Computed values

crystal & space group & case & functional & volume [Å³ per atom] & expt. \\
\hline
Cd$_{2}$NbZn & P4/mmm & - & PET-OMat-S (machine-learned potential) & 19 & - \\
Ga$_{5}$La$_{4}$Ni$_{2}$ & P2/m & - & r2SCAN & 23 & - \\
Ba$_{6}$Br$_{3}$RhS$_{2}$ & C2/m & - & r2SCAN+rVV10 & 35 & - \\
Nb4Co4Si7 & I4/mmm & - & r2SCAN & 13 & - \\
GeO$_{4}$Ti & I$\bar{4}$m2 & - & PBEsol & 11 & - \\
As$_{2}$Se$_{5}$Sn$_{2}$ & P$\bar{3}$m1 & - & HSE06+D3 & 23 & - \\
half-Heusler TiCoSb & F-43m & -1% uniaxial strain along [110] & rSCAN & 17 & - \\
Ag$_{8}$Al & I4/mmm & under biaxial strain of +1.5% in the (110) plane & r2SCAN+SOC & 17 & - \\
Cu2AgAu2 & P4/mbm & - & r2SCAN & 16 & - \\
Mn$_{2}$O$_{8}$P$_{2}$Sr & P$\bar{1}$ & - & r2SCAN+U & 13 & - \\
Ag$_{2}$Al$_{4}$Cu & Imm2 & - & EAM (force field) & 16 & - \\
AsCoTi & Pnma & - & r2SCAN & 13 & - \\
CaNPSr$_{2}$ & P4/mmm & - & r2SCAN & 24 & - \\
Mn$_{3}$V & Immm & - & r2SCAN & 14 & - \\
Ag$_{4}$ScY & C2/m & - & vdW-DF-cx & 19 & - \\
Sb$_{2}$YZr & R$\bar{3}$m & - & PBEsol & 26 & - \\
Ga$_{2}$Ir$_{2}$Y & P4/nmm & - & r2SCAN & 18 & - \\
F$_{5}$Rb$_{2}$Zn & P4/mmm & - & r2SCAN & 18 & - \\
ordered Zr$_{0.5}$Ti$_{0.5}$O$_{2}$ & Cmcm & - & r2SCAN & 14 & - \\
TiTe$_{2}$ (titanium ditelluride) & Fdd2 & - & LDA & 27 & TiTe2 (P-3m1): volume 26.76 Å³/atom (diffraction) \\
AuCuK$_{2}$Se$_{2}$ & C2/m & under biaxial strain of -1.5% in the (010) plane & HSE06 & 32 & - \\
CoNi$_{2}$Ru$_{5}$ & I4/mmm & at 4 GPa & r2SCAN & 12 & - \\
HfZr3Sb2As2 & P3m1 & - & SevenNet-0 (machine-learned potential) & 22 & - \\
AsB$_{2}$N & P$\bar{4}$m2 & under biaxial strain of +1% in the (001) plane & GFN1-xTB (tight binding) & 10 & - \\